{"compound": "InS", "space_group": "R3m", "system": "start: r²SCAN", "method": "G0W0@r²SCAN", "smallest direct quasiparticle gap from G0W0 on top of r2SCAN [eV]": 1.82, "Eg,dir − Eg (G0W0 on r2SCAN) [eV]": 0.00, "expt.": "InS (orthorhombic, Pnnm): smallest direct gap = 2.58 eV (single crystal, 10 K, optical absorption)"}
{"compound": "TiMnCaSrO6", "space_group": "P21", "method": "r²SCAN+U", "second-order elastic constant C11 [GPa]": 340, "second-order elastic constant C12 [GPa]": 113, "second-order elastic constant C13 [GPa]": 134, "second-order elastic constant C22 [GPa]": 339, "second-order elastic constant C23 [GPa]": 106, "second-order elastic constant C33 [GPa]": 329}
{"compound": "BaBi4Ti2Sn2O15", "space_group": "Cmc21", "method": "DFT (r2SCAN)", "net magnetization [μB per atom]": 0.00}
{"compound": "Nb4Mn2Ge", "space_group": "Cmmm", "method": "DFT (r2SCAN)", "K0 [GPa]": 154}
{"compound": "ordered Ge0.125Si0.875O2", "space_group": "P3121", "method": "DFT (r2SCAN)", "static relative permittivity": 4.7}
{"compound": "MnY2Ge4O12", "space_group": "Cmme", "method": "r²SCAN+U", "remark": "without LO-TO splitting", "highest phonon wavenumber at q = 0 (without LO–TO splitting) [cm^-1]": 844}
{"compound": "hexagonal Ti3Al (0001) with an orthorhombic Pd3Te2 (021) overlayer", "method": "r²SCAN+rVV10", "closest atomic contact across the interface [Å]": 2.41, "contact potential difference V_CPD [eV]": 0.39}
{"compound": "lucabindiite (KAs4O6Cl)", "method": "r²SCAN+rVV10", "basal-plane hole effective mass [m0]": 2.4, "hole effective mass along the c axis [m0]": 0.91}
{"compound": "Al3Fe2Mn", "system": "(101) thin film, thickness ≈ 8 Å, indexed as {310} in the underlying cubic cell, In substituted for the outermost Al", "method": "PBEsol+DMFT", "theoretical Eg [eV]": 0.00}
{"compound": "InAu3Cu", "space_group": "Pmmn", "method": "DFT (r2SCAN)", "mean ε2 over 800–2500 nm (interband only, no Drude term)": 49}
{"compound": "Mg4TeSe2S", "space_group": "P-4m2", "system": "for T = 600 K", "method": "r²SCAN+rVV10", "lattice contribution to the thermal conductivity along a within one grain of size 100 nm [W/(m·K)]": 3.6, "lattice thermal conductivity κL of an individual 100 nm crystallite along the b axis [W/(m·K)]": 3.6, "lattice thermal conductivity κL of an individual 100 nm crystallite along the c axis [W/(m·K)]": 1.6}
{"compound": "HgLiBr3", "space_group": "C2/m", "system": "+0.5% equibiaxial strain in (001)", "method": "CHGNet 0.3.0+D3(BJ) (machine-learned potential)", "lowest zone-centre optic mode frequency (negative when imaginary) [cm^-1]": 15.70}
{"compound": "Zr3As4", "space_group": "I-43d", "method": "MS0", "remark": "doubtful: it includes the strain energy of another functional's geometry", "formation enthalpy [eV atom⁻¹]": -1.01}
{"compound": "RhCo2S4", "space_group": "Imma", "system": "(010) face", "method": "DFT (r2SCAN)", "remark": "may be polar", "γ_surf [J/m²]": 1.08}
{"compound": "c-Si", "system": "positive charge carriers (holes)", "method": "HSE06+SOC", "maximum PF/τ at 300 K [×10¹⁰ W/(m K² s)]": 16, "maximum PF/τ at 600 K [×10¹⁰ W/(m K² s)]": 42, "maximum PF/τ at 900 K [×10¹⁰ W/(m K² s)]": 75}
{"compound": "Cu2Ag3F7", "space_group": "I4/mmm", "method": "DFT (r2SCAN)", "cell volume per atom [Å³/atom]": 13.0}